In the lab, LaRh3B2 (P6/mmm) shows a Sommerfeld coefficient of 11.82 mJ/(mol K²) (from the heat capacity, on a polycrystal).
Task: estimate the r2SCAN with the coupling to phonons result for hexagonal lanthanum rhodium boride (LaRh3B2) (P6/mmm, #191) (spin-orbit: if heavy).
Answer: linear specific heat coefficient γel (r2SCAN, incl. any SOC correction) 12.67 mJ/(mol K²)

Experiment gives Pt (Fm-3m) a Sommerfeld coefficient of 6.54 mJ/(mol K²).
Q: What does Eliashberg theory (on r2SCAN's linear response, with PBEsol's spin-orbit correction) give for face-centered cubic platinum?
A: The linear specific heat coefficient γel (r2SCAN, incl. any SOC correction) is 6.33 mJ/(mol K²), the anisotropic Migdal–Eliashberg critical temperature Tc (r²SCAN, SOC-corrected where applicable) is 1.8 K, the r2SCAN e-ph coupling parameter λ (incl. SOC correction, if any) is 0.57, the isotropic Eliashberg Tc (r2SCAN, SOC-corrected where applicable) is 1.4 K, the London magnetic penetration depth of the defect-free crystal (r2SCAN plus any SOC correction) is 33 nm and the clean-limit coherence length (r2SCAN, with any SOC correction) is 270 nm.

Measurements on TiSi2 (face-centred orthorhombic, Fddd) find a Sommerfeld coefficient of 3.36 mJ/(mol K²) (single crystal, low-temperature heat capacity).
Q: What does r2SCAN with the coupling to phonons give for C49-titanium disilicide (spin-orbit: if heavy)?
A: The linear specific heat coefficient γel (r2SCAN, incl. any SOC correction) is 2.15 mJ/(mol K²).

Measurements on RhGe (Pnma) find a Sommerfeld coefficient of 3.54 mJ/(mol K²) (below 6 K, from the heat capacity, on a polycrystal).
Task: estimate the r2SCAN with the coupling to phonons result for orthorhombic rhodium germanide.
Answer: linear specific heat coefficient γel (r2SCAN, incl. any SOC correction) 3.45 mJ/(mol K²)

In experiments on ScS (Fm-3m), the Sommerfeld coefficient is 5.16 mJ/(mol K²) (below 9 K, from the specific heat, on a polycrystal).
Task: estimate the r2SCAN with the coupling to phonons result for hexagonal scandium monosulfide (P6_3/mmc, #194).
Answer: linear specific heat coefficient γel (r2SCAN, incl. any SOC correction) 2.40 mJ/(mol K²)

When NbO (Pm-3m) is measured, the Sommerfeld coefficient is 2.48 mJ/(mol K²) (ordered defect NaCl).
Task: estimate the r2SCAN with the coupling to phonons result for cubic niobium monoxide (Pm-3m, #221).
Answer: linear specific heat coefficient γel (r2SCAN, incl. any SOC correction) 2.47 mJ/(mol K²)

Measurements on Ir (Fm-3m) find a Sommerfeld coefficient of 3.19 mJ/(mol K²) (A1) and an electron–phonon coupling constant of 0.34 (by McMillan's formula, inverted McMillan formula from Tc and the Debye temperature).
Q: What does Eliashberg theory (on r2SCAN's linear response, with PBEsol's spin-orbit correction) give for fcc iridium?
A: The linear specific heat coefficient γel (r2SCAN, incl. any SOC correction) is 2.93 mJ/(mol K²), the anisotropic Migdal–Eliashberg critical temperature Tc (r²SCAN, SOC-corrected where applicable) is 0.7 K, the dimensionless e-ph coupling constant is 0.43, the isotropic Eliashberg Tc (r2SCAN, SOC-corrected where applicable) is 0.6 K, the London magnetic penetration depth of the defect-free crystal (r2SCAN plus any SOC correction) is 23 nm and the clean-limit coherence length (r2SCAN, with any SOC correction) is 1302 nm.

As measured, ZrN (Fm-3m) has a Sommerfeld coefficient of 2.66 mJ/(mol K²) (B1, low-temperature specific heat).
Task: estimate the r2SCAN with the coupling to phonons result for rock-salt ZrN (Fm-3m) (spin-orbit: if heavy).
Answer: linear specific heat coefficient γel (r2SCAN, incl. any SOC correction) 2.82 mJ/(mol K²)

Experiment gives HfN (Fm-3m) a Sommerfeld coefficient of 2.72 mJ/(mol K²) (nearly stoichiometric composition) and a superconducting temperature of 6.2 K.
Task: estimate the Eliashberg theory (on r2SCAN's linear response, with PBEsol's spin-orbit correction) result for rock-salt hafnium nitride.
Answer: linear specific heat coefficient γel (r2SCAN, incl. any SOC correction) 2.75 mJ/(mol K²), anisotropic Migdal–Eliashberg critical temperature Tc (r²SCAN, SOC-corrected where applicable) 14.0 K, dimensionless e-ph coupling constant 0.97, superconducting Tc within the isotropic approximation to Eliashberg theory 13.3 K, relative width of the superconducting gap distribution on the Fermi surface in r2SCAN, with any spin-orbit coupling correction 49 % and London penetration depth λL in the clean limit 30 nm

As measured, B4Rh4Y (P42/nmc) has a Sommerfeld coefficient of 27.99 mJ/(mol K²) (CeCo4B4 type, heat capacity).
Q: What does r2SCAN with the coupling to phonons give for CeCo4B4-type B4Rh4Y (spin-orbit: if heavy)?
A: The linear specific heat coefficient γel (r2SCAN, incl. any SOC correction) is 21.67 mJ/(mol K²).

Measurements on RuB2 (Pmmn) find a Sommerfeld coefficient of 1.65 mJ/(mol K²) (from 0.085 to 3 K, from the heat capacity, on a polycrystal).
Task: estimate the r2SCAN with the coupling to phonons result for ReB2-type ruthenium diboride (spin-orbit: if heavy).
Answer: linear specific heat coefficient γel (r2SCAN, incl. any SOC correction) 4.86 mJ/(mol K²)

In experiments on Ni3S2 (R32), the Sommerfeld coefficient is 8.1 mJ/(mol K²) (at low temperatures, by heat-pulse calorimetry).
Q: What does r2SCAN with the coupling to phonons give for heazlewoodite (nickel subsulfide)?
A: The linear specific heat coefficient γel (r2SCAN, incl. any SOC correction) is 5.57 mJ/(mol K²).

Experimentally, La7Pd3 (P63mc) has a Sommerfeld coefficient of 50.2 mJ/(mol K²) (above 1.45 K, from the normal-state heat capacity, on a polycrystal).
Task: estimate the r2SCAN with the coupling to phonons result for hexagonal La7Pd3 intermetallic (P6_3mc, #186).
Answer: linear specific heat coefficient γel (r2SCAN, incl. any SOC correction) 39.87 mJ/(mol K²)

In experiments on LuCu2 (Imma), the Sommerfeld coefficient is 5.7 mJ/(mol K²) (from 1.5 to 300 K, from the heat capacity, on a polycrystal).
Task: estimate the Eliashberg theory (on r2SCAN's linear response, with PBEsol's spin-orbit correction) result for tetragonal LuCu2 intermetallic (I4/mmm, #139).
Answer: linear specific heat coefficient γel (r2SCAN, incl. any SOC correction) 2.95 mJ/(mol K²), anisotropic Migdal–Eliashberg critical temperature Tc (r²SCAN, SOC-corrected where applicable) 0.0 K, dimensionless e-ph coupling constant 0.23, isotropic Eliashberg Tc (r2SCAN, SOC-corrected where applicable) 0.0 K, λ⟨ω²⟩ (r2SCAN, with any SOC correction) 47 meV² and electron-phonon-coupling-weighted log-average phonon energy 11.9 meV

Experiment gives Li (phase not stated) a Sommerfeld coefficient of 1.7 mJ/(mol K²) (low temperature, low-temperature heat capacity).
Task: estimate the r2SCAN with the coupling to phonons result for Sm-type lithium.
Answer: linear specific heat coefficient γel (r2SCAN, incl. any SOC correction) 1.51 mJ/(mol K²)

Measurements on RuScSi (Pnma) find a Sommerfeld coefficient of 12.09 mJ/(mol K²) (from 1.8 to 6 K, from the heat capacity, on a polycrystal).
Q: What does r2SCAN with the coupling to phonons give for o-RuScSi (spin-orbit: if heavy)?
A: The linear specific heat coefficient γel (r2SCAN, incl. any SOC correction) is 10.33 mJ/(mol K²).

Experiment gives NbGe2 (P6222) a Sommerfeld coefficient of 7.35 mJ/(mol K²) (by heat capacity, on a single crystal).
Task: estimate the r2SCAN with the coupling to phonons result for orthorhombic niobium digermanide (Fddd, #70) (spin-orbit: if heavy).
Answer: linear specific heat coefficient γel (r2SCAN, incl. any SOC correction) 3.55 mJ/(mol K²)

In the lab, Ag (Fm-3m) shows a Sommerfeld coefficient of 0.67 mJ/(mol K²) (low-temperature calorimetry).
Task: estimate the r2SCAN with the coupling to phonons result for cubic silver (Fm-3m, #225).
Answer: linear specific heat coefficient γel (r2SCAN, incl. any SOC correction) 0.70 mJ/(mol K²)

In experiments on B2La3N3Ni2 (I4/mmm), the Sommerfeld coefficient is 26 mJ/(mol K²) (roughly, with some nitrogen vacancies, from the low-temperature heat capacity, on a polycrystal).
Task: estimate the r2SCAN with the coupling to phonons result for tetragonal B2La3N3Ni2 (I4/mmm, #139).
Answer: linear specific heat coefficient γel (r2SCAN, incl. any SOC correction) 11.96 mJ/(mol K²)

Measurements on VSi2 (P6222) find a Sommerfeld coefficient of 6.06 mJ/(mol K²) (low-temperature specific heat).
Task: estimate the r2SCAN with the coupling to phonons result for VSi2 (Ccce) (spin-orbit: if heavy).
Answer: linear specific heat coefficient γel (r2SCAN, incl. any SOC correction) 5.81 mJ/(mol K²)

In experiments on Al (phase not stated), the Sommerfeld coefficient is 1.35 mJ/(mol K²) (normal state in 300 Oe field, low-temperature specific heat).
Task: estimate the r2SCAN with the coupling to phonons result for hcp Al (P63/mmc).
Answer: linear specific heat coefficient γel (r2SCAN, incl. any SOC correction) 1.31 mJ/(mol K²)

In the lab, Ti (phase not stated) shows a Sommerfeld coefficient of 3.35 mJ/(mol K²) (1.8 to 4.2 K, low-temperature calorimetry).
Q: What does r2SCAN with the coupling to phonons give for rhombohedral titanium (R-3m, #166) (spin-orbit: if heavy)?
A: The linear specific heat coefficient γel (r2SCAN, incl. any SOC correction) is 5.17 mJ/(mol K²).

Experimentally, MoB2 (phase not stated) has a Sommerfeld coefficient of 3.39 mJ/(mol K²).
Q: What does r2SCAN with the coupling to phonons give for MoB2 (R-3m) (spin-orbit: if heavy)?
A: The linear specific heat coefficient γel (r2SCAN, incl. any SOC correction) is 3.38 mJ/(mol K²).

As measured, Si3Zr5 (P63/mcm) has a Sommerfeld coefficient of 23.36 mJ/(mol K²) (low-temperature specific heat).
Task: estimate the r2SCAN with the coupling to phonons result for Mn5Si3-type Si3Zr5.
Answer: linear specific heat coefficient γel (r2SCAN, incl. any SOC correction) 8.32 mJ/(mol K²)

In the lab, V2AlC (P63/mmc) shows a Sommerfeld coefficient of 9.08 mJ/(mol K²) (MAX phase, low-temperature heat capacity).
Task: estimate the r2SCAN with the coupling to phonons result for 211 MAX phase vanadium aluminum carbide.
Answer: linear specific heat coefficient γel (r2SCAN, incl. any SOC correction) 8.60 mJ/(mol K²)

As measured, TaSi2 (P6422) has a Sommerfeld coefficient of 3.21 mJ/(mol K²) (low-temperature specific heat).
Q: What does Eliashberg theory (on r2SCAN's linear response, with PBEsol's spin-orbit correction) give for C40 tantalum disilicide?
A: The linear specific heat coefficient γel (r2SCAN, incl. any SOC correction) is 3.15 mJ/(mol K²), the anisotropic Migdal–Eliashberg critical temperature Tc (r²SCAN, SOC-corrected where applicable) is 0.5 K, the dimensionless e-ph coupling constant is 0.40, the isotropic Eliashberg Tc (r2SCAN, SOC-corrected where applicable) is 0.4 K, the London magnetic penetration depth of the defect-free crystal (r2SCAN plus any SOC correction) is 64 nm and the clean-limit coherence length (r2SCAN, with any SOC correction) is 1100 nm.

In experiments on NbB2 (P6/mmm), the Sommerfeld coefficient is 2.361 mJ/(mol K²).
Q: What does r2SCAN with the coupling to phonons give for rhombohedral niobium diboride (R-3m, #166)?
A: The linear specific heat coefficient γel (r2SCAN, incl. any SOC correction) is 0.83 mJ/(mol K²).